Computed values

Formula  Space group  System  Theory  Remark  Result  experiment
Ge$_{2}$BiSb$_{3}$Te$_{8}$  Pm, no. 6  -  DFT (LDA)  doubtful: so small a gap may close between the k-points  calculated energy gap 0.02 eV  -
WTaGe$_{4}$  P4/mmm, no. 123  -  MACE-MPA-0 (machine-learned potential)  -  lowest zone-centre optic mode frequency (negative when imaginary) 89.78 cm^-1  -
HgCd$_{3}$S$_{4}$  Cm, no. 8  -  PET-OMAD-S (machine-learned potential)  -  G$_{H}$ 15.72 GPa; Hill Young's modulus E$_{H}$ 43.35 GPa; maximum phonon frequency at Γ (simulation cell) 292.3 cm^-1; energy relative to the composition-weighted average of CdS and HgS in their P63mc forms 1.966 meV atom⁻¹; VRH Poisson's ratio 0.379; longitudinal sound speed in the polycrystalline material 3.814 km s⁻¹  -
wurtzite magnesium telluride  -  -  G₀W₀@HSE06  -  minimum direct G0W0 band gap (HSE06 starting point) 4.21 eV; E$_{g}$^dir − E$_{g}$ (HSE06+G0W0) 0.00 eV  band gap 3.49 eV (β, wurtzite, direct)
gallium(III) antimonide (GaSb)  -  biaxial ε$_{∥}$ = +2%, (110) plane  DFT-PBEsol  -  G$_{H}$ 30.28 GPa; Hill Young's modulus E$_{H}$ 74.21 GPa; strain energy E$_{s}$ 7.079 meV atom⁻¹; average in-plane stress (tensile positive) 2.083 GPa; VRH Poisson's ratio 0.226; longitudinal sound speed in the polycrystalline material 3.972 km s⁻¹  unstrained GaSb (F-43m): shear modulus 34.2 GPa (isotropic average of measured elastic constants), longitudinal speed of sound 4.26 km/s (298 K); unstrained GaSb (cubic, F-43m): Young's modulus 76 GPa (298 K); unstrained GaSb (sphalerite, F-43m): Poisson's ratio 0.3
In$_{2}$AlP$_{2}$As  I$\bar{4}$m2, no. 119  -  DFT (LDA)  -  heat of formation -0.32 eV per atom  -
CuYS$_{2}$  P3m1, no. 156  -  DFT-r2SCAN  -  net magnetization 0.00 Bohr magnetons per atom  -
Hg$_{7}$NiOF  C2/m, no. 12  -  DFT-r2SCAN  -  heat of formation -0.44 eV per atom  -
tetragonal germanium oxide  -  biaxial ε$_{∥}$ = +0.5%, (001) plane  PET-OMat-S (machine-learned potential)  -  strain energy E$_{s}$ 0.456 meV atom⁻¹; average in-plane stress (tensile positive) 1.475 GPa  -
SnAuPdSb  P3m1, no. 156  -  DFT-r2SCAN  -  lowest zone-centre optic mode frequency (negative when imaginary) 61.59 cm^-1  -
Mn$_{2}$Cr$_{2}$Ge$_{2}$C  I4/mmm, no. 139  -  r2SCAN+rVV10  -  density 6.29 g/cm^3; energy relative to the most stable decomposition products 58 meV atom⁻¹; cohesive energy 4.40 eV per atom; total density of states (TDOS) at E$_{F}$ 0.47 per eV per atom  -
Sc$_{2}$BaS$_{4}$  P2$_{1}$/m, no. 11  -  r2SCAN+rVV10  -  density 3.31 g/cm^3; cohesive energy 5.60 eV per atom  -
InLiI  P$\bar{1}$, no. 2  -  r2SCAN+rVV10  -  density 4.83 g/cm^3; cohesive energy 2.73 eV per atom; total density of states (TDOS) at E$_{F}$ 0.20 per eV per atom  -
Tl$_{4}$OHCl$_{3}$  R3m, no. 160  -  vdW-DF-cx  -  volume 27.8 Å3/atom  -
SrGaGeH  P3m1  -1% biaxial strain in the (10-10) plane  HSE06@PBE  -  calculated minimum direct energy gap 0.964 eV  -
ZrNi$_{2}$Si$_{2}$  I4/mmm, no. 139  -  PET-OMAD-S (machine-learned potential)  -  incompressibility 167 GPa  -
Tl$_{2}$RbBrCl$_{2}$  P4/mmm, no. 123  -  r2SCAN+rVV10  -  density 6.13 g/cm^3; energy relative to the most stable decomposition products 4 meV atom⁻¹; cohesive energy 3.09 eV per atom  -
PtBaP  P2$_{1}$3, no. 198  -  DFT-r2SCAN  -  volume 23.6 Å3/atom  -
rock-salt KBr  Fm-3m  -  HSEsol  -  calculated minimum direct energy gap 5.572 eV  band gap 7.4 eV (rock salt, mostly low-temperature values)
chalcopyrite silver aluminum disulfide  -  -  DFT-PBEsol  -  density 3.996 g/cm^3; mean NN distance 2.324 angstrom; unit-cell parameter a 5.627 angstrom; c lattice constant 10.45 angstrom; average distance from Ag to its 4 nearest neighbors 2.509 angstrom  density 3.94 g/cm³ (chalcopyrite), a = 5.695, c = 10.26 Å (chalcopyrite)
Sm2ScN3  P-3m1  -  DFT-PBE  4f moments left out  net magnetization 0.00 Bohr magnetons per atom  -
3C-SiC  F-43m  -1.6% uniaxial strain along [110]  DFT-r2SCAN  -  volume 10.3 Å3/atom  unstrained SiC (F-43m): volume 10.35 Å³/atom (diffraction)
BaPdAs2  Cmcm  -  DFT-r2SCAN  -  hyperbolic bandwidth 0.00 eV; chroma √(a*² + b*²) 14; color coordinate L* 72; a* 7; b* 12; minimum principal-axis plasma energy ħω_p,min 2.03 eV  -
TiCl3  C2/m  -  r2SCAN+U+rVV10  -  heat of formation -1.89 eV per atom  TiCl3 (phase not stated): formation enthalpy -172.3 kcal/mol (298 K, reduction equilibria)
Zr$_{3}$Yb$_{2}$O$_{8}$  C2/m, no. 12  -  DFT-r2SCAN  -  calculated energy gap 0.16 eV  -
CuKS  Pnma, no. 62  -  DFT-r2SCAN  -  volume 29.4 Å3/atom  -
B1 strontium monoselenide  -  -  GW (G₀W₀@PBE)  -  calculated minimum direct energy gap 4.172 eV  smallest direct gap 4.47 eV (NaCl structure, 2 K, at X)
GaAl$_{2}$ScN$_{4}$  R$\bar{3}$m, no. 166  -  DFT-PBEsol  -  electron effective mass m* 0.46 m_0  -
Mg2InGa  Pmmm  -  r2SCAN, for the best-conducting or the mean polarisation  -  E$_{pl}$ of the lowest plasmon mode (best-conducting or average polarization) 12.79 eV  -
SnZnCTe (11$\bar{2}$0)  R3m, no. 160  7.6 Å thick layer  WC  -  CBM depth below vacuum 4.34 eV  -
Zn$_{4}$SeTe$_{3}$  P$\bar{4}$m2, no. 115  -  DFT-PBEsol  -  elastic tensor component C$_{33}$ 73.12 GPa; elastic tensor component C$_{44}$ 32.98 GPa; VRH Poisson's ratio 0.300; longitudinal sound speed in the polycrystalline material 3.909 km s⁻¹; transverse wave speed c$_{T}$ in a polycrystalline solid 2.091 km s⁻¹; Debye temperature from elastic constants 233.2 K  -
TiSi$_{2}$C$_{3}$  I$\bar{4}$m2, no. 119  biaxial ε$_{∥}$ = +1%, (001) plane  DFT-PBEsol  -  incompressibility 191 GPa  -